DFT results

CuAmOTe [P4/nmm]; DFT (r2SCAN); energy above hull 10 meV/atom; cohesive energy 4.54 eV/atom; states at Fermi level 0.53 per eV per atom; unenhanced Sommerfeld coefficient 5.04 mJ/(mol K²); density 9.49 g/cm³; formation energy with spin-orbit coupling -1.758 eV/atom
Pd2HfSi [Cmcm]; DFT (r2SCAN); energy above hull 77 meV/atom; cohesive energy 5.64 eV/atom; states at Fermi level 0.56 per eV per atom; unenhanced Sommerfeld coefficient 5.32 mJ/(mol K²); density 11.03 g/cm³; formation energy with spin-orbit coupling -0.830 eV/atom
scandium (Sc) [P63/mmc]; DFT (r2SCAN); energy above hull 34 meV/atom; cohesive energy 3.99 eV/atom; states at Fermi level 1.06 per eV per atom; unenhanced Sommerfeld coefficient 2.50 mJ/(mol K²); density 2.98 g/cm³; vs expt.: Sc (hcp, P63/mmc): cohesive energy 3.9 eV per atom; Sc (α, P63/mmc): density 2.99 g/cm³ (293 K); Sc (α, hcp, P63/mmc): Sommerfeld coefficient 10.334 mJ/(mol K²)
La6Co2Bi [Immm]; DFT (r2SCAN); energy above hull 122 meV/atom; cohesive energy 4.16 eV/atom; states at Fermi level 0.84 per eV per atom; unenhanced Sommerfeld coefficient 17.82 mJ/(mol K²); density 7.10 g/cm³; formation energy with spin-orbit coupling -0.226 eV/atom
Nb8Mo [I4/mmm]; DFT (r2SCAN); energy above hull 6 meV/atom; cohesive energy 6.37 eV/atom; states at Fermi level 1.24 per eV per atom; unenhanced Sommerfeld coefficient 26.37 mJ/(mol K²); density 8.73 g/cm³
CaCu2In [Pmma]; DFT (r2SCAN); energy above hull 28 meV/atom; cohesive energy 3.35 eV/atom; states at Fermi level 0.39 per eV per atom; unenhanced Sommerfeld coefficient 3.68 mJ/(mol K²); density 6.12 g/cm³
LaSc3Pt2 [Pmc21]; DFT (r2SCAN); energy above hull 24 meV/atom; cohesive energy 5.56 eV/atom; states at Fermi level 0.59 per eV per atom; unenhanced Sommerfeld coefficient 8.28 mJ/(mol K²); density 8.20 g/cm³; formation energy with spin-orbit coupling -0.990 eV/atom
Ba2Ni [P63mc]; r2SCAN+rVV10; energy above hull 111 meV/atom; cohesive energy 3.01 eV/atom; states at Fermi level 0.45 per eV per atom; unenhanced Sommerfeld coefficient 3.18 mJ/(mol K²); density 4.44 g/cm³
Th6TcIn2 [P-62m]; DFT (r2SCAN); energy above hull 0.0 meV/atom; cohesive energy 5.45 eV/atom; states at Fermi level 0.83 per eV per atom; unenhanced Sommerfeld coefficient 17.55 mJ/(mol K²); density 10.92 g/cm³; formation energy with spin-orbit coupling -0.273 eV/atom
MgRh3Zn2 [P4/mmm]; DFT (r2SCAN); energy above hull 5 meV/atom; cohesive energy 3.94 eV/atom; states at Fermi level 0.48 per eV per atom; unenhanced Sommerfeld coefficient 6.78 mJ/(mol K²); density 9.31 g/cm³
PaRhIn5 [P4/mmm]; DFT (r2SCAN); energy above hull 0.0 meV/atom; cohesive energy 3.80 eV/atom; states at Fermi level 0.59 per eV per atom; unenhanced Sommerfeld coefficient 9.73 mJ/(mol K²); density 9.34 g/cm³; formation energy with spin-orbit coupling -0.402 eV/atom
WRu7 [P-6m2]; DFT (r2SCAN); energy above hull 0.0 meV/atom; cohesive energy 6.54 eV/atom; states at Fermi level 0.76 per eV per atom; unenhanced Sommerfeld coefficient 14.32 mJ/(mol K²); density 13.43 g/cm³; formation energy with spin-orbit coupling -0.037 eV/atom
KZnTiSe3 [P21/m]; r2SCAN+rVV10; energy above hull 24 meV/atom; cohesive energy 3.82 eV/atom; states at Fermi level 0.17 per eV per atom; unenhanced Sommerfeld coefficient 2.34 mJ/(mol K²); density 4.39 g/cm³
Sr4TlSb3O [I4/mcm]; r2SCAN+rVV10; energy above hull 4 meV/atom; cohesive energy 3.82 eV/atom; states at Fermi level 0.16 per eV per atom; unenhanced Sommerfeld coefficient 3.33 mJ/(mol K²); density 5.65 g/cm³; formation energy with spin-orbit coupling -1.449 eV/atom
Li2PtSi3 [P63/mmc]; DFT (r2SCAN); energy above hull 0.0 meV/atom; cohesive energy 4.33 eV/atom; states at Fermi level 0.03 per eV per atom; unenhanced Sommerfeld coefficient 0.48 mJ/(mol K²); density 5.64 g/cm³; formation energy with spin-orbit coupling -0.522 eV/atom
LaRh3Si2 [Imma]; DFT (r2SCAN); energy above hull 0.0 meV/atom; cohesive energy 6.05 eV/atom; states at Fermi level 0.16 per eV per atom; unenhanced Sommerfeld coefficient 2.28 mJ/(mol K²); density 8.49 g/cm³; vs expt.: Sommerfeld coefficient 3 mJ/(mol K²) (below about 7 K, from the heat capacity, on a polycrystal)
LiHoSn [P63mc]; DFT (r2SCAN) (remark: 4f levels left out); energy above hull 0.0 meV/atom; states at Fermi level 0.18 per eV per atom; unenhanced Sommerfeld coefficient 1.23 mJ/(mol K²); density 7.08 g/cm³; formation energy with spin-orbit coupling -0.743 eV/atom
UNiPN [P4/nmm]; DFT (r2SCAN); energy above hull 0.0 meV/atom; cohesive energy 5.85 eV/atom; states at Fermi level 0.71 per eV per atom; unenhanced Sommerfeld coefficient 6.72 mJ/(mol K²); density 10.08 g/cm³; formation energy with spin-orbit coupling -1.305 eV/atom
La2NiCu3Ge4 [P-4m2]; DFT (r2SCAN); energy above hull 50 meV/atom; cohesive energy 4.56 eV/atom; states at Fermi level 0.45 per eV per atom; unenhanced Sommerfeld coefficient 10.6 mJ/(mol K²); density 7.60 g/cm³
Y3RhIr2 [Cmmm]; DFT (r2SCAN); energy above hull 8 meV/atom; cohesive energy 6.22 eV/atom; states at Fermi level 0.34 per eV per atom; unenhanced Sommerfeld coefficient 4.74 mJ/(mol K²); density 10.46 g/cm³; formation energy with spin-orbit coupling -0.854 eV/atom
CaMgAu2Ga [I-4m2]; DFT (r2SCAN); energy above hull 69 meV/atom; cohesive energy 3.34 eV/atom; states at Fermi level 0.47 per eV per atom; unenhanced Sommerfeld coefficient 5.60 mJ/(mol K²); density 8.32 g/cm³; formation energy with spin-orbit coupling -0.659 eV/atom
Ca2Pd3Sn2 [R3m]; DFT (r2SCAN); energy above hull 81 meV/atom; cohesive energy 4.00 eV/atom; states at Fermi level 0.58 per eV per atom; unenhanced Sommerfeld coefficient 9.59 mJ/(mol K²); density 7.07 g/cm³; formation energy with spin-orbit coupling -0.714 eV/atom
Gd2NiRu3 [R-3m]; DFT (r2SCAN); energy above hull 0.0 meV/atom; cohesive energy 5.56 eV/atom; states at Fermi level 0.74 per eV per atom; unenhanced Sommerfeld coefficient 10.38 mJ/(mol K²); density 10.89 g/cm³
NaPdPu2S4 [Cmcm]; DFT (r2SCAN); energy above hull 78 meV/atom; cohesive energy 4.58 eV/atom; states at Fermi level 0.65 per eV per atom; unenhanced Sommerfeld coefficient 12.16 mJ/(mol K²); density 6.79 g/cm³; formation energy with spin-orbit coupling -1.630 eV/atom
ZrTiRh [P4/nmm]; DFT (r2SCAN); energy above hull 75 meV/atom; cohesive energy 5.86 eV/atom; states at Fermi level 0.60 per eV per atom; unenhanced Sommerfeld coefficient 4.23 mJ/(mol K²); density 7.77 g/cm³
LaSbAs2 [Cm]; r2SCAN+rVV10; energy above hull 21 meV/atom; cohesive energy 4.21 eV/atom; states at Fermi level 0.014 per eV per atom; unenhanced Sommerfeld coefficient 0.12 mJ/(mol K²); density 6.49 g/cm³; formation energy with spin-orbit coupling -0.919 eV/atom
SrInGe [C2/m]; DFT (r2SCAN); energy above hull 29 meV/atom; cohesive energy 3.26 eV/atom; states at Fermi level 0.19 per eV per atom; unenhanced Sommerfeld coefficient 1.32 mJ/(mol K²); density 5.60 g/cm³
La6CuIn2 [P-62m]; DFT (r2SCAN); energy above hull 38 meV/atom; cohesive energy 3.92 eV/atom; states at Fermi level 0.91 per eV per atom; unenhanced Sommerfeld coefficient 19.26 mJ/(mol K²); density 6.49 g/cm³
MoCoNi4 [C2/m]; DFT (r2SCAN); energy above hull 63 meV/atom; cohesive energy 4.81 eV/atom; states at Fermi level 0.65 per eV per atom; unenhanced Sommerfeld coefficient 9.24 mJ/(mol K²); density 9.54 g/cm³
CuAgSb [I4/mmm]; DFT (r2SCAN); energy above hull 74 meV/atom; cohesive energy 3.03 eV/atom; states at Fermi level 0.36 per eV per atom; unenhanced Sommerfeld coefficient 2.58 mJ/(mol K²); density 8.60 g/cm³; formation energy with spin-orbit coupling 0.076 eV/atom
NbNiIn [I4mm]; DFT (r2SCAN); energy above hull 116 meV/atom; cohesive energy 4.61 eV/atom; states at Fermi level 0.80 per eV per atom; unenhanced Sommerfeld coefficient 5.64 mJ/(mol K²); density 9.08 g/cm³
Mg2In2Bi [P4/mbm]; r2SCAN+rVV10; energy above hull 144 meV/atom; cohesive energy 2.34 eV/atom; states at Fermi level 0.37 per eV per atom; unenhanced Sommerfeld coefficient 4.35 mJ/(mol K²); density 6.51 g/cm³; formation energy with spin-orbit coupling -0.046 eV/atom